{"formula": "Pt2BiTe", "sg": "P-3m1", "xc": "r²SCAN+rVV10", "electrons per atom (filled shells, Pt 5d)": 9.0, "band centre from the Fermi level (filled shells, Pt 5d) [eV]": -3.29, "electrons per atom (filled shells, Bi 6s)": 1.8, "band centre from the Fermi level (filled shells, Bi 6s) [eV]": -11.21, "electrons per atom (filled shells, Bi 6p)": 3.0, "band centre from the Fermi level (filled shells, Bi 6p) [eV]": -3.99}
{"formula": "Cr2V2O2(BO4)(PO4)", "sg": "#5", "xc": "DFT (r2SCAN)", "volume [Å³ per atom]": 10.2}
{"formula": "cubic ZnSe(110)/tetragonal SnO2(110) heterojunction, fit 2", "xc": "r²SCAN+rVV10 with HSE06 band edges", "valence offset (film less substrate) [eV]": 1.85, "conduction offset (film less substrate) [eV]": 1.34}
{"formula": "HZO (HfZrO4)", "sg": "#7", "case": "La–Sc complex (La_Zr–Sc_Hf), ordered alloy", "xc": "DFT (r2SCAN)", "remark": "the host may rearrange around La_Zr–Sc_Hf(+2); the host may rearrange around La_Zr(+1); the host may rearrange around Sc_Hf(+1)", "binding energy (positive if they attract) (La_Zr(+1) + Sc_Hf(+1) → La_Zr–Sc_Hf(+2)) [eV]": 0.59}
{"formula": "β-Ba2TiO4(010)/tetragonal BaTe2(101) heterojunction", "xc": "r²SCAN+rVV10 with HSE06 band edges", "valence offset (film less substrate) [eV]": -2.33, "conduction offset (film less substrate) [eV]": 2.35}
{"formula": "Ni13CoIr2", "sg": "#123", "xc": "DFT-PBEsol", "remark": "doubtful: the cell is unstable against strain in DFT", "elastic constant C11 [GPa]": 175.6, "elastic constant C12 [GPa]": 296.1, "elastic constant C13 [GPa]": 218.1, "elastic constant C33 [GPa]": 336.8, "elastic constant C44 [GPa]": 156.6}
{"formula": "MgAl2TiO6", "sg": "R3", "xc": "DFT (r2SCAN)", "bulk modulus [GPa]": 218}
{"formula": "P-4m2 AlInP2(112) [zincblende (110)] on R-3m TlBiTe2(10-14)", "xc": "r²SCAN+rVV10 with HSE06 band edges", "conduction offset (film less substrate) [eV]": 1.51}
{"formula": "tetragonal HfO2(100)/cubic Y2O3(110) heterojunction", "xc": "r²SCAN+rVV10 with HSE06 band edges", "valence offset (film less substrate) [eV]": 0.41, "conduction offset (film less substrate) [eV]": 1.04}
{"formula": "Na3Bi2PuTe6", "sg": "#12", "xc": "r²SCAN+rVV10", "magnetisation [T]": 0.15}
{"formula": "calcium pentafluoroaluminate (CaAlF5)", "sg": "#71", "xc": "hybrid DFT (HSE06)", "calculated band gap [eV]": 9.46}
{"formula": "In7AsP6", "sg": "#36", "xc": "r²SCAN+rVV10", "shear modulus [GPa]": 32, "Young's modulus [GPa]": 84}
{"formula": "Cs3RbTl2F9", "sg": "#164", "xc": "DFT (r2SCAN)", "plasma frequency [eV]": 1.63, "rms Fermi velocity [×10⁵ m/s]": 4.32, "resistivity times mean free path [×10⁻¹⁶ Ω m²]": 79.7, "lowest plasma frequency [eV]": 0.12, "highest plasma frequency [eV]": 2.00, "resistivity times mean free path along best axis [×10⁻¹⁶ Ω m²]": 53.3}
{"formula": "K3Cl2I", "sg": "P-3m1", "xc": "N12-SX", "calculated smallest direct gap [eV]": 4.601}
{"formula": "ZnTaO3 (010)", "sg": "#2", "case": "terminated by Ta over a half layer of O and Zn", "xc": "DFT (r2SCAN)", "surface energy [J/m²]": 0.85}
{"formula": "C2H8N2", "sg": "#14", "case": "1 GPa", "xc": "HSE06+BSE", "binding energy of the lowest direct exciton [eV]": 0.874, "energy of the lowest bright exciton [eV]": 5.051, "refractive index at 589 nm with excitons": 1.696}
{"formula": "ferruccite (NaBF4)", "sg": "Cmcm", "xc": "DFT (r2SCAN)", "volume [Å³ per atom]": 11.6, "experimental value": "volume = 12.11 Å³/atom (diffraction)"}
{"formula": "CuAlS0.214Se1.786", "sg": "#122", "case": "random substitutional alloy", "xc": "DFT (r2SCAN)", "mean nearest neighbour distances (Cu–S) [Å]": 2.30, "mean nearest neighbour distances (Cu–Se) [Å]": 2.42, "mean nearest neighbour distances (Al–S) [Å]": 2.29, "mean nearest neighbour distances (Al–Se) [Å]": 2.40}
{"formula": "In3Ga3Sb2P4", "sg": "#8", "case": "(001) plane strained biaxially by +1.6%", "xc": "DFT (r2SCAN)", "remark": "without LO-TO splitting", "highest zone-center phonon [cm⁻¹]": 337}
{"formula": "alpha-calcium silicon nitride", "xc": "r²SCAN0", "lattice constant a [Å]": 5.101, "lattice constant b [Å]": 10.155, "lattice constant c [Å]": 14.725, "experimental value": "a = 5.123, b = 10.207, c = 14.823 Å (150 K, X-ray diffraction, on the paper's own axes)"}
{"formula": "Hf4SnPbAs6", "sg": "#121", "xc": "rev-vdW-DF2", "formation energy [eV per atom]": -0.50}
{"formula": "In2AlN3", "sg": "P63mc", "xc": "an optimally tuned hybrid with spin-orbit coupling", "calculated band gap [eV]": 1.60}
{"formula": "ZrFeRhAl", "sg": "#216", "case": "at a temperature of 600 K", "xc": "DFT (r2SCAN)", "frequency below which heat is carried (50%) [cm-1]": 103, "frequency below which heat is carried (90%) [cm-1]": 217}
{"formula": "KNa11Rh6F36", "sg": "#150", "xc": "DFT (r2SCAN)", "density [g/cm³]": 3.62, "energy above competing phases [meV/atom]": 26, "cohesive energy [eV/atom]": 3.78}
{"formula": "tetragonal W2B(101) on top of hexagonal Cr2AlC(0001)", "xc": "r²SCAN+rVV10", "work of separation [J/m²]": 5.46, "shortest distance across [Å]": 2.15, "contact potential [eV]": -0.290}
{"formula": "Ho4MgS7", "sg": "C2/m", "xc": "r²SCAN+rVV10", "shear modulus [GPa]": 39, "Young's modulus [GPa]": 100}
{"formula": "CaPb3", "sg": "#221", "case": "neutral antisite Ca on the Pb sublattice (Ca_Pb), cell size N_atoms = 32", "xc": "DFT (r2SCAN)", "mean outward shift of the defect site's first shell of neighbours [Å]": 0.023, "largest shift of a host atom [Å]": 0.172}
{"formula": "Hg2ZnO3", "sg": "#36", "case": "conduction electrons", "xc": "r²SCAN + SOC", "remark": "The undoped crystal's own electrons and holes change the coefficient by 10 μV/K or more up to 10¹⁹ per cm³ at 300 K, up to 10²⁰ at 600 K and up to 10²⁰ at 900 K, and the second set's often at heavier doping and lower temperature too. Those values hang on the gap, and on giving electrons and holes the same relaxation time. r2SCAN usually makes a gap too narrow. HSE06 gives these bands a gap of 0.08 eV", "highest power factor over relaxation time (with a coefficient of at least 100 microvolt per K, 600 K) [×10¹⁰ W/(m K² s)]": 8.0}
{"formula": "NaHg2F6", "sg": "#12", "xc": "r²SCAN+rVV10", "largest spin moment within a sphere [μB]": 0.11}
{"formula": "Ba2Ga3Al4Ge", "sg": "P-4m2", "xc": "DFT (r2SCAN)", "interband ε2 (0.5 eV)": 34, "interband ε2 (0.75 eV)": 22, "interband ε2 (1 eV)": 22, "interband ε2 (1.25 eV)": 19, "interband ε2 (1.5 eV)": 22, "interband ε2 (2 eV)": 28}
{"formula": "ZrCo3P2", "sg": "#12", "xc": "DFT (r2SCAN)", "electrons per atom (filled shells, Zr 4d)": 3.2, "band centre from the Fermi level (filled shells, Zr 4d) [eV]": -3.33, "electrons per atom (filled shells, Co 3d)": 7.9, "band centre from the Fermi level (filled shells, Co 3d) [eV]": -2.28, "electrons per atom (filled shells, P 3p)": 3.7, "band centre from the Fermi level (filled shells, P 3p) [eV]": -5.56}
{"formula": "Ag5Cu3", "sg": "#8", "xc": "HISS", "density of states within about 0.4 eV of the Fermi level [states/eV per atom]": 0.223}